DFT results

## MgAgGa (Pmma, orthorhombic)
DFT-r2SCAN results
imaginary part of the dielectric constant due to interband transitions at 0.5 eV: 96
imaginary part of the dielectric constant due to interband transitions at 0.75 eV: 55
imaginary part of the dielectric constant due to interband transitions at 1 eV: 33
imaginary part of the dielectric constant due to interband transitions at 1.25 eV: 20
imaginary part of the dielectric constant due to interband transitions at 1.5 eV: 18
imaginary part of the dielectric constant due to interband transitions at 2 eV: 25

## η-MgZn2 (P6_3/mmc, hexagonal), (10-11)-oriented surface, half a plane of Mg termination above 2 Zn
DFT-r2SCAN results
WF: 4.29 eV

## HfZrAs2S2 (Imm2, orthorhombic), (100)-oriented surface, 3.6-Å-thick slab
DFT-r2SCAN results
conduction band minimum below the vacuum level: 3.86 eV

## La2ZnSe4 (Fd-3m, cubic)
r2SCAN+rVV10 results
specific heat at constant volume at 298 K: 0.257 J/(g K)

## SrHf(BO3)2 (R-3, rhombohedral)
PBE0 results
low-frequency dielectric constant: 10.6

## CsKIn2Pb2 (P4mm, tetragonal), under +3.38% shear between [100] and [001]
SOGGA results
remark: doubtful
near-Fermi-level density of states (DOS, window half-width ≈ 0.2 eV): 0.163 states/eV per atom

## MgHf2Zr2 (C2/c)
DFT-r2SCAN results
average volume of magnesium atoms by Bader partitioning: 7.2 Å^3
average volume of hafnium atoms by Bader partitioning: 29.3 Å^3
average volume of zirconium atoms by Bader partitioning: 23.4 Å^3

## B2 LiTl (110) on trigonal Hf2N2S (01-11)
r2SCAN+rVV10 with HSE06 band edges results
remark: this method failed a lab check: a barrier's change between two metals on one substrate
electron injection barrier: 0.37 eV
hole injection barrier: 1.38 eV

## V2Co3Al (P4/mmm, tetragonal)
DFT-r2SCAN results
near-Fermi-level density of states (DOS, window half-width ≈ 0.4 eV): 0.569 states/eV per atom
spin polarization ratio near the Fermi energy: 80.04 %
highest Gamma-point phonon wavenumber of the calculated cell: 351.0 cm^-1
highest spin magnetic moment among all atomic sites: 1.534 μ_B

## zinc-blende SiC
RPBE results
longitudinal sound speed: 12.0 km s⁻¹
transverse sound speed c_T: 7.65 km s⁻¹
Θ_D: 1128 K
experiment: longitudinal speed of sound 11.2 km/s (cubic), Debye temperature 1200 K (3C); SiC (phase not stated): transverse speed of sound 7.5 km/s (ceramic, 298 K, hot-pressed)

## CsKZrS3 (C2/c, monoclinic), nitrogen-for-sulfur substitution, 8f site at (0.22, 0.04, 0.5), most favorable growth conditions for the defect
r2SCAN+rVV10 with HSE06 band edges results
ΔH_f (E_F = E_VBM + E_g/2): 1.35 eV

## CsUF6 (R-3, rhombohedral)
r2SCAN+U and HSE06 results
low-frequency dielectric constant: 5.3

## Rb2LiBiF6 (Fm-3m, cubic)
DFT-HSE06 results
theoretical smallest direct band-gap energy E_g,dir: 6.74 eV
theoretical E_g (with SOC): 5.07 eV
theoretical minimum direct band gap with spin-orbit coupling: 5.54 eV

## cubic AuZn (100)/cubic MgSe2 (100), lattice match 2
r2SCAN+rVV10 results
remark: this method failed a lab check: work of separation
ideal work of separation: 1.72 J m-2

## PbMo6Se8 (R-3)
DFT-r2SCAN results
theoretical bandgap energy: 0.00 eV
experiment: band gap 0 eV (Chevrel phase, a metal, no gap)

## ZnAlSbTe (R3m, rhombohedral)
r2SCAN and r2SCAN+rVV10 results
highest polar LO phonon frequency: 337 cm^-1

## CaIn(BO3)2 (R-3, rhombohedral)
DFT-r2SCAN results
average Ca Bader charge: 1.66 e
average In Bader charge: 2.07 e
average B Bader charge: 2.42 e
average O Bader charge: -1.43 e

## ordered Mg0.5Zn1.5Pd (C2/m, monoclinic)
DFT-r2SCAN results
density of states at the Fermi level: 0.28 per eV per atom

## ordered AlSb0.75P0.25 (P-43m, cubic), neutral aluminum monovacancy, simulation box of 32 atoms
DFT (LDA) results
remark: doubtful: the moment doesn't fit the electron count, so bands are partly filled on this k-mesh
net spin magnetic moment per cell: 0.614 μ_B
highest spin magnetic moment among all atomic sites: 0.113 μ_B

## BaSi4O9 (P-6c2)
DFT-HSE06 results
phonon MFP at 50% of cumulative κ_L at room temperature from the HSE06 Boltzmann transport equation: 6.9 nm
4ph share of the total scattering rate of heat-carrying phonons at room temperature (HSE06 phonon BTE): 8.7 %

## K2ScSi4O10F (I4/m)
DFT-HSE06 results
theoretical smallest direct band-gap energy E_g,dir: 6.63 eV
theoretical E_g (with SOC): 6.56 eV

## VMoIr2 (P4/mmm)
DFT-r2SCAN results
unscreened Drude plasma frequency ħω_p: 7.26 eV
lowest principal unscreened plasma frequency: 7.06 eV
lowest bulk plasmon energy: 12.98 eV
percentage of solar radiation absorbed by an opaque slab: 34 %
T_vis of a 10 nm film: 11 %
spectral extent of optical hyperbolicity: 0.00 eV

## Y6C2Bi3 (I4/mmm, tetragonal)
r2SCAN+rVV10 results
maximum ρλ over the transport axes: 215 ×10⁻¹⁶ Ω m²

## Y4CoPd3 (Pmm2, orthorhombic)
DFT-r2SCAN results
C11: 100 GPa
C12: 69.9 GPa
C13: 51.9 GPa
C22: 111 GPa
C23: 78.6 GPa
C33: 126 GPa

## Bi2GeSe4 (R-3m, rhombohedral), electrons
HSE06 with spin–orbit coupling results
600 K Seebeck coefficient when doped to 1e+18 carriers per cubic centimeter: -275 uV/K
600 K Seebeck coefficient when doped to 1e+19 carriers per cubic centimeter: -206 uV/K
600 K Seebeck coefficient when doped to 1e+20 carriers per cubic centimeter: -88 uV/K

## YI3 (R-3, rhombohedral), sheet, layer count 1
rev-vdW-DF2 results
cleavage energy E_cl: 0.18 J m-2

## BiNbO4 (C2/c, monoclinic), +2% (001) biaxial strain
MACE-MPA-0 (machine-learned potential) results
remark: without LO-TO splitting
highest Γ-point phonon frequency: 718 cm^-1
experiment: unstrained BiNbO4 (Pnna): highest zone-centre phonon 894 cm⁻¹ (powder, Raman scattering at room temperature)

## Fm-3m Pt(110) on P4mm BaTiO3(110), fit 2
r2SCAN+rVV10 results
closest atomic contact across the interface: 1.99 angstrom
interface dipole: 1.07 eV

## CuAlSnSe4 (I-4)
DFT-r2SCAN results
band gap E_g neglecting spin-orbit coupling (r2SCAN): 0.93 eV
experiment: CuAlSnSe4 (tetragonal): band gap 1.9 eV

## Ta3Ru2Pt (Cmmm, orthorhombic)
DFT-r2SCAN results
unscreened Drude plasma frequency ħω_p: 4.81 eV
lowest principal unscreened plasma frequency: 3.65 eV
lowest bulk plasmon energy: 14.35 eV
percentage of solar radiation absorbed by an opaque slab: 38 %
T_vis of a 10 nm film: 16 %
spectral extent of optical hyperbolicity: 0.00 eV

## Nd2Sn2O7 (Fd-3m, cubic)
DFT-r2SCAN results
electric field gradient V_zz at Sn: 6.83 ×10²¹ V/m²
EFG asymmetry (Sn): 0.00

## GaPO4 (Cmcm, orthorhombic), lattice fixed to that of GaVO4
DFT-r2SCAN results
remark: without LO-TO splitting
highest Γ-point phonon frequency: 1073 cm^-1